Measurements on BKS2 (R-3c) find a volume of 24.41 Å³/atom (diffraction). When BKS₂ [R-3c, no. 167] is calculated with r2SCAN, the volume is 24.9 Å³/atom.
We ran vdW-DF2 on Si₄TaTiW₂ [Pmm2, no. 25] and found that its volume is 16.3 Å³/atom.
We ran r2SCAN on PtSc₂Zn₂ [Cmmm, no. 65] and found that its volume is 17.1 Å³/atom.
In experiments on WO(PO4) (Pna21), the volume is 13.67 Å³/atom (diffraction). When WO(PO4) [Pna21] is calculated with r²SCAN+U, the volume is 14.0 Å³/atom.
When BaMgPtO3 [C2/m] is calculated with r²SCAN+rVV10, the volume is 14.5 Å³/atom.
We ran r2SCAN on Si₃Sr₃Y₂ [Cmce, no. 64] and found that its volume is 29.2 Å³/atom.
We ran r²SCAN+rVV10 on BiCsSe₂ [R-3m, no. 166] and found that its volume is 33.5 Å³/atom.
When C₄Nb₃Ta₂ [C2/m, no. 12] is calculated with r2SCAN, the volume is 12.2 Å³/atom.
When Al₄Sr₃ [Immm, no. 71] is calculated with r2SCAN, the volume is 31.4 Å³/atom.
We ran PBEsol on Pt₂TaW₃ [Cmmm, no. 65] and found that its volume is 15.6 Å³/atom.
We ran r2SCAN on BaBe₂F₈Zn [C2/m, no. 12] and found that its volume is 13.5 Å³/atom.
When ordered Ge₀.₅Sn₀.₅Se₀.₅Te₀.₅ [R-3m, no. 166] is calculated with PBEsol, the volume is 26.0 Å³/atom.
When Zn5SSe3Te [R3m] is calculated with PBEsol, the volume is 22.8 Å³/atom.
We ran r2SCAN on AcMnO3 [Pm-3m] and found that its volume is 12.4 Å³/atom.
We ran PBEsol on Ba2Zn2SiSn [P-6m2] and found that its volume is 28.3 Å³/atom.
When GeNdTi (P4/nmm) is measured, the volume is 22.06 Å³/atom (diffraction). We ran PBEsol on GeNdTi [P4/nmm, no. 129] and found that its volume is 21.4 Å³/atom.
When O₅Sc₂Sr₃Te [P4/mmm, no. 123] is calculated with SevenNet-l3i5 (machine-learned potential), the volume is 17.9 Å³/atom.
We ran r2SCAN on SSeSi [I4₁/a, no. 88] and found that its volume is 41.2 Å³/atom.
We ran r²SCAN+D3(BJ)-ATM on Zn2Hg3STe4 [Cm] and found that its volume is 30.1 Å³/atom.
We ran MACE-MPA-0+D3(BJ) (machine-learned potential) on Ca₂O₃Sr [P-3m1, no. 164] (at 12 GPa) and found that its volume is 13.5 Å³/atom.
We ran r2SCAN on Nb₅Ru [P4/mmm, no. 123] and found that its volume is 17.2 Å³/atom.
When Sc2CuAgSn2 [P3m1] is calculated with r2SCAN, the volume is 20.3 Å³/atom.
When MoO₅Zr [C2/c, no. 15] is calculated with r2SCAN, the volume is 16.5 Å³/atom.
We ran r2SCAN on Ce2O2S [P-3m1] and found that its volume is 19.0 Å³/atom.
We ran r2SCAN on Fe₂Ni [I4/mmm, no. 139] and found that its volume is 11.6 Å³/atom.
We ran r²SCAN0 on Bi₂Ca₄O₂Sr [Pmm2, no. 25] and found that its volume is 25.0 Å³/atom.
When SrCr3(BO3)4 [R32] is calculated with r²SCAN+U, the volume is 9.9 Å³/atom.
When NiP₆Ru [C2/m, no. 12] is calculated with r2SCAN, the volume is 15.5 Å³/atom.
When Sr2AcPaN4 [P2/m] is calculated with r2SCAN, the volume is 18.4 Å³/atom.
We ran r2SCAN on CrGeON [Pmc21] and found that its volume is 13.6 Å³/atom.
We ran PBEsol on AuV₂ [I4/mmm, no. 139] and found that its volume is 14.3 Å³/atom.
As measured, H2Hf (I4/mmm) has a volume of 8.79 Å³/atom (diffraction). We ran r2SCAN on tetragonal H₂Hf and found that its volume is 8.6 Å³/atom.